AlZr2Sb2 [P1, No. 1] | r2SCAN+rVV10 | volume 22 Å3/atom
LaBO3 [P-1] | r²SCAN | volume 13 Å3/atom [observed: LaBO3 (Pnma): volume 12.52 Å³/atom (diffraction)]
La8Hg2Ag [C2/m] | r²SCAN | volume 33 Å3/atom
SnAg2 [I4/mmm, No. 139] | PET-OMat-S (machine-learned potential) | volume 20 Å3/atom
V3Mn8Al [P3m1] | r²SCAN | volume 13 Å3/atom
GaY2Sc2N5 [R-3m, No. 166] | MS0 | volume 12 Å3/atom
YLiOSe [P4/nmm, No. 129] | r²SCAN | volume 17 Å3/atom
YCe2K3Se6 [C2/m, No. 12] | r2SCAN+rVV10 | volume 30 Å3/atom
CrGaFe2O6 [Cm, No. 8] | r2SCAN+U | volume 11 Å3/atom
Hf2As [I4/mmm, No. 139] | GGA-PBEsol | volume 19 Å3/atom
BiAsTe2S [P2/m, No. 10] | PET-MAD-S 1.6+D3(BJ) (machine-learned potential) | volume 29 Å3/atom
ZrOS [P213] | r²SCAN | volume 16 Å3/atom [observed: volume 15.40 Å³/atom (diffraction)]